Computed values

monoclinic Fe-Co-Pt-Ni compound FeCoPtNi [P2/m] (under biaxial strain of +2% in the (100) plane) was studied in GGA-PBEsol, where its volume equals 12.3 Å³/atom.
orthorhombic Ta-Pt compound Ta₅Pt [Cmmm] was studied in PET-MAD-S 1.6 (machine-learned potential), where its volume equals 17.4 Å³/atom.
Within HSE06+D3, tetragonal ordered BeTe₀.₅Se₀.₅ [I4̄2d] is found to have a volume of 18.7 Å³/atom.
Within r²SCAN, Sr2GaTaO6 [I4/m] is found to have a volume of 12.3 Å³/atom. In the lab, it shows a volume of 12.27 Å³/atom (298 K, diffraction).
Within r²SCAN, tetragonal calcium ferrate(VI) (CaFeO₄) [I4₁/a] is found to have a volume of 12.2 Å³/atom.
Heusler AlTaCo₂ was studied in GGA-PBEsol, where its volume equals 12.8 Å³/atom.
Within r²SCAN, KGeTaO5 [P21/c] is found to have a volume of 15.4 Å³/atom. Measurements on KGeTaO5 (Pna21) find a volume of 15.31 Å³/atom (diffraction).
Within r²SCAN, D0a Cu₃Ti is found to have a volume of 12.6 Å³/atom.
Within r2SCAN+rVV10, PbB2ZrS3O3 [P1] is found to have a volume of 16.8 Å³/atom.
Within r²SCAN, RaY2F8 [C2/m] is found to have a volume of 14.4 Å³/atom.
orthorhombic silver iridium oxide Ag₄Ir₆O₁₉ [Imm2] was studied in r²SCAN, where its volume equals 13.9 Å³/atom.
Within r2SCAN+rVV10, monoclinic indium protactinium iodide InPaI₆ [C2/m] is found to have a volume of 45.2 Å³/atom.
Within SCAN+rVV10, tetragonal magnesium yttrium scandium phosphide MgY₂ScP [P4/mmm] is found to have a volume of 28.0 Å³/atom.
tetragonal Ba-Mg-Ga compound Ba₅Mg₄Ga [P4/mmm] was studied in r²SCAN, where its volume equals 40.1 Å³/atom.
Within r2SCAN+rVV10, GaGeSbSe [P3m1] is found to have a volume of 27.3 Å³/atom.
rhombohedral beryllium zinc selenide BeZnSe₂ [R3m] (+1% [0001] uniaxial strain) was studied in MACE-MPA-0 (machine-learned potential), where its volume equals 20.8 Å³/atom.